Computed values

When monoclinic SrLa2IrO6 (P21/c) is calculated with r2SCAN meta-GGA, the electron effective mass is 12.00 m_e.
We ran r2SCAN meta-GGA on rhombohedral Ca2HgO3 (R-3m) and found that its electron effective mass is 0.80 m_e.
When a monoclinic BiVO4(010)/ferroelectric orthorhombic ZrO2(100) junction is calculated with r2SCAN+rVV10, the work of separation is 2.23 J/m², the shortest distance across is 2.26 Å and the interface dipole is -0.0135 eV.
We ran r2SCAN meta-GGA on tetragonal NiRh5Pt4 (P4/mmm) and found that its interband ε2 (3 eV) is 13 and its interband ε2 (5 eV) is 4.2.
When monoclinic Ca2BiNbO6 (C2/m) is calculated with r2SCAN meta-GGA, the electron effective mass is 0.50 m_e.
When rhombohedral AlCr2VS6 (R3) is calculated with r2SCAN meta-GGA, the band centre from the valence band top (filled shells, S 3p) is -3.23 eV.
When W on Ta's site in monoclinic LaTaO4 (P21/c) is calculated with DD-RSH-CAM, the transition level above valence band (+1/0) is 4.18 eV, the transition level below conduction band (+1/0) is 2.00 eV, the transition level above valence band (0/-1) is 4.60 eV, the transition level below conduction band (0/-1) is 1.58 eV, the transition level above valence band (-1/-2) is 5.36 eV and the transition level below conduction band (-1/-2) is 0.82 eV.
When a neutral Cu vacancy in Li2CuAs (P-3m1) (32-atom cell) is calculated with r2SCAN meta-GGA, the density of states within about 0.4 eV of the Fermi level is 0.103 states/eV per atom.
We ran r2SCAN meta-GGA on hexagonal Ba3FeIr2O9 (P63/mmc) and found that its site moments (Fe) is 3.80 μB and its site moments (Ir) is 0.73 μB.
When ScTaCoRu (P4mm) is calculated with r2SCAN meta-GGA (remark: metallic, and in good metals electrons carry most of the heat), the bulk over shear modulus is 1.87, the longitudinal sound speed is 5.27 km/s, the transverse sound speed is 2.94 km/s, the mean sound speed is 3.28 km/s, the Debye temperature is 390 K and the minimum lattice thermal conductivity is 0.99 W/(m K).
We ran GAM on rhombohedral InGa3AlSb5 (R3m) (-1% (0001) biaxial strain) and found that its volume is 32 Å³/atom.
When tetragonal HfGa2 (I41/amd) is calculated with r2SCAN meta-GGA, the theoretical band gap is 0.0 eV.
We ran r2SCAN with HSE06 band edges on ScRh/GaAs(110) (remark: this method failed its lab check) and found that its electron barrier is 0.36 eV and its hole barrier is 0.87 eV.
When monoclinic La5Ni (Cm) is calculated with r2SCAN meta-GGA, the resistivity times mean free path along worst axis is 43.2 ×10⁻¹⁶ Ω m² and the spin polarisation of current is 5 %.
When Ag2MoO4 (Cm) is calculated with r2SCAN meta-GGA, the r2SCAN gap without the coupling is 1.97 eV. Experimentally, Ag2MoO4 (Fd-3m) has an optical gap of 3.38 eV (the highest of five samples, the lowest being 3.30 eV, at an unstated temperature, by diffuse reflectance, on a powder).
We ran r2SCAN shifted to the HSE06 gap on Ac2HgF8 (C2/m) and found that its refractive index at long wavelengths is 1.65, its electronic permittivity is 2.72, its refractive index at 589 nm is 1.66, its birefringence at long wavelengths is 0.026, its birefringence at 589 nm is 0.027 and its Abbe number is 71.
When monoclinic SrPb5S6 (C2/m) is calculated with r2SCAN+rVV10, the electron effective mass is 0.26 m_e.
We ran HSEsol on tetragonal cadmium telluromolybdate (CdMoTeO6) (P-421m) and found that its lattice constant a is 5.226 Å and its lattice constant c is 9.042 Å. Experiment gives CdMoTeO6 (P-421m) a = 5.286, c = 9.066 Å (293 K, diffraction).
We ran r2SCAN meta-GGA on orthorhombic perovskite yttrium scandate and found that its Frohlich coupling (hole) is 3.2 and its Frohlich coupling (electron) is 4.8.
When monoclinic Ni4Ge3Si (P21/m) is calculated with r2SCAN meta-GGA, the highest mode slope is 3.4 cm-1/GPa, the highest mode Gruneisen parameter is 1.40, the least Gruneisen parameter of modes from 50 cm-1 is 1.3 and the bulk modulus is 155 GPa.
When hexagonal LiPt3B (P-62m) is calculated with r2SCAN meta-GGA, the elongation of the equilibrium shape is 1.09, the flatness of the equilibrium shape is 1, the share of the equilibrium shape on its main form of face is 33 %, the mean surface energy of the equilibrium shape is 1.709 J/m², the formation energy of a 5 nm particle is -0.371 eV per atom and the sphericity of the equilibrium shape is 0.96.
When rhombohedral LaY3(BO3)4 (R32) is calculated with r2SCAN meta-GGA, the mean electronic permittivity is 3.18.
We ran r2SCAN with HSE06 band edges on Mg replacing Al (MgAl) in anorthite (CAS2) (P-1) (2i site at (0.02, 0.78, 0.56)) (remark: further charges may be stable) and found that its zero phonon line (electron capture at charge 0) is 4.61 eV, its relaxation energy (electron capture at charge 0) is 1.71 eV, its mean phonon energy (electron capture at charge 0) is 72 meV, its lower bound on the Huang Rhys factor (electron capture at charge 0) is 23.9, its classical barrier to nonradiative capture (electron capture at charge 0) is 1.23 eV and its emission peak if radiative (electron capture at charge 0) is 2.90 eV.
We ran r2SCAN+rVV10 on monoclinic CdS2O3·2H2O (P21/c) and found that its mean on site force constant (Cd) is 111 N/m, its mean on site force constant (H) is 269 N/m, its mean on site force constant (S) is 613 N/m and its mean on site force constant (O) is 445 N/m.